First-principles data

According to LDA, zirconium(III) nitride (P63/mmc) has a computed electronic band gap of 0.00 eV. Experimentally, ZrN (Fm-3m) has a band gap of 0 eV (a metal, no gap).